Computed values

| Compound | Space group | Case | Theory | Remark | Result | measured |
|---|---|---|---|---|---|---|
| Ta2Mo3S10 | - | neutral S-on-Mo antisite (site 3 of 3) in a sheet, 30-atom cell | HISS+SOC | - | computed largest gap near EF 0.839 eV; computed highest occupied to lowest unoccupied eigenvalue gap 0.000 eV | - |
| Ga2AlP2As | I-4m2 | -2.25% biaxial strain in the (001) plane | GGA-PBEsol | - | strain energy Es 9.299 meV per atom; mean in-plane stress (negative in compression) -3.097 GPa | - |
| Ru2NiAl2 | I4mm | - | LAK | - | density of states within about 0.2 eV of the Fermi energy 0.913 states/eV per atom | - |
| BaMn2FeSi2O9 | C2 | - | r2SCAN+U | - | formation enthalpy -2.64 eV/atom | - |
| Cs2TcBr6 | Fm-3m | - | r2SCAN+rVV10 | - | net spin moment 0.00 μB/atom | - |
| AlPTe2Se2 | P1 | - | HSE | - | crystal density 4.226 g/cm3; mean nearest-neighbour distance 2.335 Å; cell length a 6.168 Å; b-axis length 6.204 Å; c-axis lattice parameter 6.334 Å; average distance from the Te site to its 2 nearest neighbors 2.550 Å | - |
| YScZn6 | P4/mmm | - | r²SCAN | - | optical reflectivity R at 450 nm 56 %; optical reflectivity R at 550 nm 54 %; optical reflectivity R at 633 nm 51 %; optical reflectivity R at 650 nm 51 % | - |
| Ti6Zn5In | Immm | - | r²SCAN | - | EFG Vzz (In) -12.6 ×10²¹ V/m²; In quadrupolar asymmetry parameter ηQ 0.17; absolute value of the nuclear quadrupole coupling constant of indium 235 MHz; highest In NQR frequency 39.1 MHz | - |
| LuFe4Ge2 | Pnnm | - | r²SCAN | - | d(log moment)/d(log volume) 0.82; modulus of hydrostatic compression 125 GPa | LuFe4Ge2 (ZrFe4Si2-type, P42/mnm): bulk modulus = 160 GPa (high-pressure powder x-ray diffraction) |
| KMnBr3 | Pnma | - | r2SCAN+U+rVV10 | - | cv at 298 K 0.364 J/(g K) | - |
| trirutile magnesium bismuthate | - | hole carriers | r2SCAN with spin–orbit coupling | The undoped crystal's own electrons and holes change the coefficient by 10 μV/K or more up to 10¹⁹ per cm³ at 300 K, up to 10²⁰ at 600 K and up to 10²⁰ at 900 K, and the second set's often at heavier doping and lower temperature too. Those values, of which some even have their sign reversed, hang on the gap, and on giving electrons and holes the same relaxation time. r2SCAN usually makes a gap too narrow. HSE06 gives these bands a gap of 1.09 eV | thermoelectric power (TEP) at 300 K with doping of 1e+19 per cubic centimetre 328 uV/K; thermoelectric power (TEP) at 300 K with doping of 1e+20 per cubic centimetre 175 uV/K; thermoelectric power (TEP) at 300 K with doping of 1e+21 per cubic centimetre 48 uV/K | - |
| NbPd2Pt4 | C2/m | - | r²SCAN | - | avg. Im ε_inter for λ from 800 to 2500 nm 66 | - |
| Sc3Ag8 | C2/m | - | r²SCAN | - | bandwidth of hyperbolic dispersion 0.00 eV; avg. Im ε_inter for λ from 800 to 2500 nm 35 | - |
| Cr3Mo5 | Im-3m | - | LDA (VWN) | - | density of states within about 0.2 eV of the Fermi energy 0.695 states/eV per atom | - |
| Sr4SeTe3 | Cmmm | -1.2% uniaxial deformation along [100] | DSH | - | computed Eg 2.94 eV | - |
| CrMnPt4Al2 | P4mm | - | r²SCAN | - | net spin moment 0.00 μB/atom | - |
| BaMg2AuGe | I4mm | - | r²SCAN | - | bulk modulus 52 GPa | - |
| PdCu2 | C2/m | - | r²SCAN | - | mean Bader basin volume V_Bader of Pd 15.6 Å3; mean Bader basin volume V_Bader of Cu 11.3 Å3 | - |
| MgCoRuO6 | P-31c | - | r2SCAN+U | metallic, and in good metals electrons carry most of the heat | B/G 1.86; longitudinal sound velocity vL 6.87 km s⁻¹; transverse wave speed cT 3.85 km s⁻¹; mean sound speed 4.28 km s⁻¹; Debye temperature (ΘD) 589 K; minimum lattice thermal conductivity 1.7 W m⁻¹ K⁻¹ | - |
| K2Cu(CO3)2 | Fdd2 | - | r²SCAN | - | hole eff. mass (b direction) 5.2 m_0; a-axis hole effective mass 29 m_0; c-axis hole effective mass 41 m_0 | - |
| Sr2WMoO6 | P21/c | - | r2SCAN+U | - | formation enthalpy -2.69 eV/atom | - |
| MoMnGaC | P-3m1 | - | GGA-PBEsol | - | computed Eg 0.00 eV | - |
| BeLi2GeSe4 | Ama2 | - | GGA-PBEsol | - | crystal density 3.911 g/cm3; mean nearest-neighbour distance 2.281 Å; cell length a 7.894 Å; b-axis length 8.121 Å; c-axis lattice parameter 10.90 Å; average distance from the Li site to its 4 nearest neighbors 2.496 Å | - |
| SrCa2LaCu | P4/mmm | - | r²SCAN | - | EFG Vzz (Sr) 1.40 ×10²¹ V/m²; Sr quadrupolar asymmetry parameter ηQ 0.00; absolute value of the nuclear quadrupole coupling constant of strontium 10.3 MHz; highest Sr NQR frequency 1.72 MHz; EFG Vzz (Ca) -4.34 ×10²¹ V/m²; Ca quadrupolar asymmetry parameter ηQ 0.09 | - |
| a-Si–Ti–Sr–O (22.7 at.% Si, 8.6 at.% Ti, 3.1 at.% Sr and 65.6 at.% O) | - | - | r2SCAN+rVV10 | a learned potential made the glass | volumetric mass density 2.77 g/cm3 | - |
| InSbSe | Cm | - | r2SCAN+rVV10 | - | Sb 5p-band center vs. VBM (occupied states) -2.61 eV; selenium 4p occupation number per atom 4.5; Se 4p-band center vs. VBM (occupied states) -2.49 eV | - |
| CsNa2CuS2 | I4/mmm | - | r2SCAN with spin–orbit coupling | - | r²SCAN energy gap with spin-orbit interaction 2.53 eV | - |
| Fe5Zn2B2 | Cmce | - | r²SCAN | - | EFG Vzz (Zn) 4.22 ×10²¹ V/m²; Zn quadrupolar asymmetry parameter ηQ 0.72; absolute value of the nuclear quadrupole coupling constant of zinc 12.4 MHz; highest Zn NQR frequency 3.45 MHz; EFG Vzz (B) -0.07 ×10²¹ V/m²; B quadrupolar asymmetry parameter ηQ 0.06 | - |
| Nb5AlSn2 | I4/mcm | - | r²SCAN | - | modulus of elasticity in shear 82 GPa; Young's modulus (Y) 211 GPa | - |
| Y6MnTe2 | P-62m | double counting: fixed, bands: r2scan, kelvin: 600 | r2SCAN+DMFT at 600 K with a fixed double counting, paramagnetic | - | computed paramagnetic-phase band gap from dynamical mean-field theory 0.0 eV; correlation-induced mass enhancement calculated with DMFT 1.42; DMFT Sommerfeld coefficient Cel/T per formula unit 31.9 mJ/(mol K²); local magnetic moment at long times in dynamical mean-field theory 1.57 μ_B; DMFT instantaneous local magnetic moment 2.61 μ_B | - |
| bilayer AlOCl | - | - | r2SCAN+rVV10 | - | work of adhesion (Wad) 0.231 J m⁻²; shear stiffness Ks 18.7 GPa/nm; gap between the layers' outermost nuclei 2.811 Å | - |
| BaCrHfO6 | P1 | - | r²SCAN | - | crystal density 5.85 g/cm3; formation energy with respect to competing phases 91 meV per atom; E_coh per atom 6.11 eV/atom | - |